{"compound": "Ru9Mo2Nb", "space_group": "P-3m1", "method": "r2SCAN+rVV10", "volume per atom [Å3/atom]": 14.1}
{"compound": "CdMg3SSeTe2", "space_group": "Cm", "system": "under 4 GPa", "method": "r²SCAN", "volume per atom [Å3/atom]": 27.2}
{"compound": "IrRh2Co", "space_group": "Pmmm", "method": "r²SCAN", "volume per atom [Å3/atom]": 13.3}
{"compound": "SrAl", "space_group": "I4/mmm", "method": "r2SCAN+rVV10", "volume per atom [Å3/atom]": 30.2}
{"compound": "Pu3F8", "space_group": "Pm-3m", "method": "r²SCAN", "volume per atom [Å3/atom]": 17.1}
{"compound": "InFe2Ti3", "space_group": "P4/mmm", "method": "r²SCAN", "volume per atom [Å3/atom]": 14.9}
{"compound": "Fe2TeSeS2", "space_group": "Pm", "system": "at 8 GPa", "method": "PBEsol", "volume per atom [Å3/atom]": 15.1}
{"compound": "Ru3Ho2Ge5", "space_group": "Ibam", "method": "r²SCAN", "volume per atom [Å3/atom]": 17.4}
{"compound": "LiICl2", "space_group": "P63/mmc", "method": "vdW-DF-cx", "volume per atom [Å3/atom]": 26.5}
{"compound": "MoZr2O7", "space_group": "P-1", "method": "r2SCAN+rVV10", "volume per atom [Å3/atom]": 12.6}
{"compound": "Ga6InSr12", "space_group": "Im-3", "method": "r²SCAN", "volume per atom [Å3/atom]": 37.2}
{"compound": "RbNiCoCl6", "space_group": "P312", "method": "r2SCAN+U+rVV10", "volume per atom [Å3/atom]": 25.8}
{"compound": "Ni3Hf5", "space_group": "P4/mmm", "method": "vdW-DF3-opt2", "volume per atom [Å3/atom]": 17.0}
{"compound": "Ag2Rb2SeTe", "space_group": "P-6m2", "method": "r²SCAN", "volume per atom [Å3/atom]": 32.1}
{"compound": "PdSe2I6", "space_group": "P-1", "system": "at 4 GPa", "method": "r2SCAN+D3(BJ)", "volume per atom [Å3/atom]": 30.7}
{"compound": "Al9Ir9Ba2", "space_group": "P4/nmm", "method": "r2SCAN+rVV10", "volume per atom [Å3/atom]": 16.8}
{"compound": "InCuIrZr", "space_group": "F-43m", "method": "optB88-vdW", "volume per atom [Å3/atom]": 17.3}
{"compound": "SnZrTiC", "space_group": "P63mc", "method": "TPSS", "volume per atom [Å3/atom]": 16.4}
{"compound": "Bi2GaScS6", "space_group": "Pm", "method": "PBEsol", "volume per atom [Å3/atom]": 24.0}
{"compound": "Ir4Cu3Ge2", "space_group": "P-3m1", "method": "rVV10", "volume per atom [Å3/atom]": 14.1}
{"compound": "D022 titanium trialuminide", "method": "MS0", "volume per atom [Å3/atom]": 15.8}
{"compound": "alpha-zirconium monosilicide", "space_group": "Pnma", "experimental value": "volume = 17.41 Å³/atom (diffraction)", "method": "HSE03", "volume per atom [Å3/atom]": 17.5}
{"compound": "MgScAu2", "space_group": "Fm-3m", "method": "HSE06", "volume per atom [Å3/atom]": 18.5}
{"compound": "Cu2BrCl", "space_group": "I-42d", "method": "r²SCAN", "volume per atom [Å3/atom]": 20.9}